Calculations on rhombohedral HgIn4Sb4S in R3m (+2% strain applied along the [1-100] axis) with DFT-HSE06 yield a calculated smallest direct gap of 0.152 eV, an energy relative to the unstrained cell of 1.721 meV/atom and a uniaxial stress, positive in tension of 0.848 GPa. With MGGAC, we obtain for SnPt2SSe5 in Cm (on the lattice of TiPt2SSe5) a calculated smallest direct gap of 1.555 eV. Calculations on NaLiBe2Sb2 in P-3m1 (+3.6% uniaxial strain along [11-20]) with GW (G0W0 from HSE06) yield a calculated smallest direct gap of 1.962 eV. Calculations on monoclinic Bi2Si2O7 in C2/m (+1% equibiaxial strain in (001), other strain components zero) with DFT-HSE06 yield a calculated smallest direct gap of 3.517 eV, a hole mass (harmonic mean over directions) of 0.867 m_e, an energy relative to the unstrained cell of 2.127 meV/atom and a mean in-plane stress, positive in tension of 2.780 GPa. With DFT-HSE06, we obtain for Cd7S4Se3 in R3m a calculated smallest direct gap of 1.614 eV. With r²SCANh, we obtain for cubic TiPdSi in F-43m a calculated smallest direct gap of 2.210 eV. With r²SCAN+D3(BJ), we obtain for BiSAt in P21/m (+1.5% uniaxial strain along [100]) a calculated smallest direct gap of 1.798 eV. With DFT (LDA), we obtain for monoclinic Ta3SBr7 in Cm a calculated smallest direct gap of 0.772 eV. With DFT-HSE06, we obtain for orthorhombic RbKS in Pnma a calculated smallest direct gap of 3.316 eV and a hole mass (harmonic mean over directions) of 1.758 m_e. With DFT-HSE06, we obtain for tetragonal CuAlSiTe4 in I-4 ((001)-plane biaxial strain: -2%) a calculated smallest direct gap of 2.163 eV. With PBEsol0, we obtain for monoclinic BaSr4N2O2 in C2/m a calculated smallest direct gap of 2.157 eV. With mBJ, we obtain for BaMg2S3 in P-3m1 a calculated smallest direct gap of 3.070 eV. With HSE06@PBE, we obtain for hexagonal NaLiB2C2 in P-6m2 (+1% strain applied along the [0001] axis) a calculated smallest direct gap of 1.851 eV. With sX-LDA, we obtain for trigonal NaLiBe2As2(11-20) in P-3m1 (3.8 Å thick layer) a calculated smallest direct gap of 2.002 eV. Calculations on trigonal MgZn7O8 in P3m1 ((0001)-plane biaxial strain: +1.5%) with DD-r²SCANH yield a calculated smallest direct gap of 3.799 eV. With M08-SO, we obtain for monoclinic silver tantalate in C2/m a calculated smallest direct gap of 6.505 eV. With DFT-r2SCAN, we obtain for CdZn3S3Se in P3m1 a calculated smallest direct gap of 1.308 eV. With DFT-r2SCAN, we obtain for orthorhombic titanium orthosilicate in Cmmm ([010]–[001] shear strain: +3%) a calculated smallest direct gap of 1.479 eV. With r²SCAN0, we obtain for rhombohedral Zr3TiS8 in R-3m (at 1 GPa) a calculated smallest direct gap of 2.135 eV. With DFT-HSE06, we obtain for hexagonal NaLiO2 in P63/mmc a calculated smallest direct gap of 3.590 eV. Calculations on rhombohedral PdZnF6 in R-3 with DFT-HSE06 yield a calculated smallest direct gap of 3.930 eV. Calculations on orthorhombic Na2Pd3O4 in Immm (+1% strain applied along the [001] axis) with DD-RSH-CAM yield a calculated smallest direct gap of 2.893 eV. With rMGGAC, we obtain for SrPbF6 in R-3 a calculated smallest direct gap of 5.013 eV. With rev-vdW-DF2, we obtain for PbSrNBr in R3m a calculated smallest direct gap of 1.698 eV. With DFT-HSE06, we obtain for monoclinic NaBaBO3 in C2/m a calculated smallest direct gap of 5.529 eV. Calculations on tetragonal Na2GeI4 in I4/mmm with evGW0@r²SCAN yield a calculated smallest direct gap of 1.453 eV. Calculations on orthorhombic Rb2PdF2Br2 in Pmm2 with DFT-HSE06 yield a calculated smallest direct gap of 2.743 eV. With HSE06+D3, we obtain for monoclinic ScBr2I in C2/m ((001)-plane biaxial strain: +2.4%) a calculated smallest direct gap of 3.937 eV, a hole mass (harmonic mean over directions) of 0.838 m_e, an energy relative to the unstrained cell of 5.002 meV/atom and a mean in-plane stress, positive in tension of 0.978 GPa. Calculations on rhombohedral Pb2Ge2SeTe3 in R-3m with DFT (LDA) (remark: doubtful: the gap is so narrow that the bands may be crossed or inverted) yield a calculated smallest direct gap of 0.128 eV. Calculations on orthorhombic ScGaAl2N4 in Cmmm (under uniaxial strain of +2.4% in the [100] direction, other dimensions fixed) with DFT-HSE06 yield a calculated smallest direct gap of 3.421 eV. With DFT (LDA), we obtain for monoclinic SrPb5Se6 in C2/m (at 1.5 GPa) a calculated smallest direct gap of 0.773 eV. Calculations on 3R-gallium selenide ([11-20]–[1-100] shear strain: +3%) with HSE06+D3 yield a calculated smallest direct gap of 1.891 eV, an energy relative to the unstrained cell of 2.249 meV/atom and a shear stress of 1.148 GPa. In experiments on unstrained GaSe (R3m), the band gap is 2.0 eV.